When orthorhombic Cs2AmNb2O7 (cesium americium niobium oxide) [Cmcm] is calculated with r2SCAN meta-GGA, the energy above hull is 0.0 meV/atom, the cohesive energy is 5.83 eV/atom, the states at Fermi level is 0.25 per eV per atom, the unenhanced Sommerfeld coefficient is 7.2 mJ/(mol K²), the density is 6.89 g/cm³ and the formation energy with spin-orbit coupling is -2.790 eV/atom.

When orthorhombic Co-Ni compound Co4Ni [Immm] is calculated with PBEsol+DMFT, the electronic heat capacity coefficient γ is 67.15 mJ/(mol K²).

We ran r2SCAN meta-GGA on Ba3Sr4Ag [P4/mmm] and found that its energy above hull is 25 meV/atom, its cohesive energy is 2.08 eV/atom, its states at Fermi level is 0.53 per eV per atom, its unenhanced Sommerfeld coefficient is 9.92 mJ/(mol K²) and its density is 3.45 g/cm³.

When brownmillerite Co2Sr2O5 [Ima2] is calculated with r2SCAN+U, the energy above hull is 28 meV/atom, the states at Fermi level is 0.31 per eV per atom, the unenhanced Sommerfeld coefficient is 6.66 mJ/(mol K²) and the density is 5.24 g/cm³.

When monoclinic Ca3Mo2O7 (calcium molybdenum oxide) [Cc] is calculated with r2SCAN+U, quasi-harmonic to first order, at constant pressure, with the electrons' part, if any, the heat capacity at constant pressure at 300 K by r2SCAN+U is 241 J/(mol K).

We ran r2SCAN, harmonic on triclinic Fe3Al2Si3 (iron aluminum silicide) [P-1] and found that its ratio of the lowest phonon gap's upper edge to its lower (1 if there is no gap) by r2SCAN is 1, its zero-point energy by r2SCAN is 58.1 meV per atom and its vibrational entropy at 298 K by r2SCAN is 150.4 J/(mol K).

When infinite-layer YNiO2 [P4/mmm] is calculated with PBEsol+DMFT, the electronic heat capacity coefficient γ is 24.876 mJ/(mol K²).

When Cr3Pd [Pm-3n] is calculated with PBEsol+DMFT, the electronic heat capacity coefficient γ is 19.980 mJ/(mol K²).

When TaMoCo4Al2 [P4/mmm] is calculated with PBEsol+DMFT, the electronic heat capacity coefficient γ is 62.256 mJ/(mol K²).

We ran r2SCAN meta-GGA on Sc2Pd3Si4 [Cmce] and found that its energy above hull is 72 meV/atom, its cohesive energy is 5.09 eV/atom, its states at Fermi level is 0.42 per eV per atom, its unenhanced Sommerfeld coefficient is 8.82 mJ/(mol K²) and its density is 6.20 g/cm³.

When tetragonal Ba2IrPd3Sb4 (barium iridium palladium antimonide) [P-4m2] is calculated with r2SCAN meta-GGA, the energy above hull is 42 meV/atom, the cohesive energy is 4.14 eV/atom, the states at Fermi level is 0.57 per eV per atom, the unenhanced Sommerfeld coefficient is 13.5 mJ/(mol K²), the density is 8.70 g/cm³ and the formation energy with spin-orbit coupling is -0.762 eV/atom.

When amorphous Zn62Ga17Si12In9 oxide is calculated with r2SCAN+rVV10 (remark: a learned potential made the glass), the vibrational entropy at 300 K is 2.56 k_B per atom and the zero-point energy is 67.6 meV/atom.

We ran r2SCAN meta-GGA on hexagonal SrCuAs (strontium copper arsenide) [P-6m2] and found that its energy above hull is 27 meV/atom, its cohesive energy is 3.77 eV/atom, its states at Fermi level is 0.16 per eV per atom, its unenhanced Sommerfeld coefficient is 1.14 mJ/(mol K²) and its density is 5.58 g/cm³.

When tetragonal Ba2RhZnN (barium rhodium zinc nitride) [P4/mmm] is calculated with r2SCAN+rVV10, the energy above hull is 103 meV/atom, the cohesive energy is 3.80 eV/atom, the states at Fermi level is 0.44 per eV per atom, the unenhanced Sommerfeld coefficient is 5.20 mJ/(mol K²) and the density is 6.11 g/cm³.

We ran r2SCAN meta-GGA on cubic Mg-Au-Ag compound Mg2AuAg [Fm-3m] and found that its lowest optical phonon at the zone centre (negative if imaginary) is 78.57 cm⁻¹, its mean linear thermal expansion coefficient at 300 K is 19.58 10⁻⁶/K, its mean Grüneisen parameter at 300 K is 2.187, its heat capacity at constant pressure at 300 K is 98.84 J/(mol K) and its entropy at 298.15 K is 155.64 J/(mol K).

When Ta6Au3N2 [C2/m] is calculated with r2SCAN, quasi-harmonic to first order, at constant pressure, with the electrons' part, if any, the heat capacity at constant pressure at 300 K by r2SCAN is 253 J/(mol K).

We ran r2SCAN meta-GGA on orthorhombic Y-Pd-Au compound YPd4Au3 [Pmma] and found that its energy above hull is 24 meV/atom, its cohesive energy is 4.34 eV/atom, its states at Fermi level is 0.31 per eV per atom, its unenhanced Sommerfeld coefficient is 5.84 mJ/(mol K²), its density is 13.42 g/cm³ and its formation energy with spin-orbit coupling is -0.499 eV/atom.

We ran PET-OMat, by thermodynamic integration on FeGa3 [P42/mnm] and found that its melting point by a universal potential is 1119 K, its heat of fusion by a universal potential is 99.2 kJ/mol and its change of volume on melting by a universal potential is 8.9 %. Experiment gives it a melting point of 834 °C (incongruent).

When fluorapatite (Ca5P3O12F) is calculated with r2SCAN, harmonic, the ratio of the lowest phonon gap's upper edge to its lower (1 if there is no gap) by r2SCAN is 1.1, the zero-point energy by r2SCAN is 81.5 meV per atom and the vibrational entropy at 298 K by r2SCAN is 386 J/(mol K). In experiments on it, the standard entropy is 775.7 J/(mol K) for Ca10(PO4)6F2 (fluorapatite, 298 K, natural).

We ran r2SCAN+U on AlCr2VO6 [R3] and found that its vibrational entropy (50 K) is 2 J/(mol K), its vibrational entropy (100 K) is 16 J/(mol K), its vibrational entropy (200 K) is 71 J/(mol K), its vibrational entropy (298 K) is 131 J/(mol K), its vibrational entropy (600 K) is 274 J/(mol K) and its vibrational entropy (1000 K) is 393 J/(mol K).

We ran PBEsol+DMFT on tetragonal Pb2VO4 (lead vanadium oxide) [I4/mmm] and found that its electronic heat capacity coefficient γ is 36.652 mJ/(mol K²).

When monoclinic Fe2AsTe3 [Pm] is calculated with r2SCAN meta-GGA, the energy above hull is 67 meV/atom, the cohesive energy is 3.20 eV/atom, the states at Fermi level is 0.18 per eV per atom, the unenhanced Sommerfeld coefficient is 2.52 mJ/(mol K²), the density is 7.76 g/cm³ and the formation energy with spin-orbit coupling is -0.030 eV/atom.

We ran r2SCAN+rVV10 on orthorhombic TbFe(CN)6·4H2O [Cmcm] and found that its isochoric heat capacity (50 K) is 75 J/(mol K), its isochoric heat capacity (100 K) is 174 J/(mol K), its isochoric heat capacity (200 K) is 315 J/(mol K), its isochoric heat capacity (298 K) is 390 J/(mol K), its isochoric heat capacity (600 K) is 484 J/(mol K) and its isochoric heat capacity (1000 K) is 541 J/(mol K).

We ran r2SCAN+rVV10 on CrNb2Se6 [P-1] and found that its energy above hull is 39 meV/atom, its cohesive energy is 4.60 eV/atom, its states at Fermi level is 0.17 per eV per atom, its unenhanced Sommerfeld coefficient is 3.69 mJ/(mol K²) and its density is 5.78 g/cm³.

When Y2Pt6B [P-3m1] is calculated with r2SCAN meta-GGA, the energy above hull is 53 meV/atom, the cohesive energy is 6.39 eV/atom, the states at Fermi level is 0.16 per eV per atom, the unenhanced Sommerfeld coefficient is 3.42 mJ/(mol K²), the density is 15.25 g/cm³ and the formation energy with spin-orbit coupling is -0.951 eV/atom.

We ran r2SCAN meta-GGA on orthorhombic LaSi3 (lanthanum silicide) [Cmcm] and found that its energy above hull is 221 meV/atom, its cohesive energy is 4.79 eV/atom, its states at Fermi level is 0.36 per eV per atom, its unenhanced Sommerfeld coefficient is 3.44 mJ/(mol K²) and its density is 4.31 g/cm³.

We ran r2SCAN meta-GGA on FeB-type ZrSi and found that its energy above hull is 0.0 meV/atom, its cohesive energy is 6.16 eV/atom, its states at Fermi level is 0.22 per eV per atom, its unenhanced Sommerfeld coefficient is 1.06 mJ/(mol K²) and its density is 5.61 g/cm³. In experiments on it, the density is 5.56 g/cm³ (B27 orthorhombic).

When cubic Ca4LiB3N6 [Im-3m] is calculated with r2SCAN meta-GGA, the isochoric heat capacity (50 K) is 27 J/(mol K), the isochoric heat capacity (100 K) is 105 J/(mol K), the isochoric heat capacity (200 K) is 204 J/(mol K), the isochoric heat capacity (298 K) is 249 J/(mol K), the isochoric heat capacity (600 K) is 305 J/(mol K) and the isochoric heat capacity (1000 K) is 329 J/(mol K).

When Rh7IrAl8 [P4/mmm] is calculated with r2SCAN, harmonic, the ratio of the lowest phonon gap's upper edge to its lower (1 if there is no gap) by r2SCAN is 1.17, the zero-point energy by r2SCAN is 44.2 meV per atom and the vibrational entropy at 298 K by r2SCAN is 398 J/(mol K).

When monoclinic Fe2O3 (iron oxide) [C2/m] (element: Fe) is calculated with harmonic phonons (r2SCAN+U, with PBEsol+U's Born charges), the ratio of the lowest phonon gap's upper edge to its lower (1 if there is no gap) by r2SCAN+U is 1, the zero-point energy by r2SCAN+U is 68.1 meV per atom, the vibrational entropy at 298 K by r2SCAN+U is 87.0 J/(mol K), the harmonic heat capacity at 298 K by r2SCAN+U is 95.0 J/(mol K), the mean frequency of Fe's vibrations by r2SCAN+U is 255 cm⁻¹ and the mean force constant of Fe by r2SCAN+U is 270 N/m. As measured, Fe2O3 (R-3c) has a standard entropy of 87.4 J/(mol K) (298.15 K, evaluated compilation) and a heat capacity of 104.6 J/(mol K) (298 K).

When orthorhombic Y3Se4 (yttrium selenide) [Cmmm] is calculated with a learned potential, harmonic, on a structure that the potential relaxed and DFT didn't, the ratio of the lowest phonon gap's upper edge to its lower (1 if there is no gap) by a learned potential is 1, the zero-point energy by a learned potential is 27.2 meV per atom and the vibrational entropy at 298 K by a learned potential is 252.0 J/(mol K).

We ran r2SCAN meta-GGA on tetragonal Ba-Zn-Al compound BaZn2Al6 [P4/mmm] and found that its energy above hull is 65 meV/atom, its cohesive energy is 3.07 eV/atom, its states at Fermi level is 0.33 per eV per atom, its unenhanced Sommerfeld coefficient is 7.11 mJ/(mol K²) and its density is 4.00 g/cm³.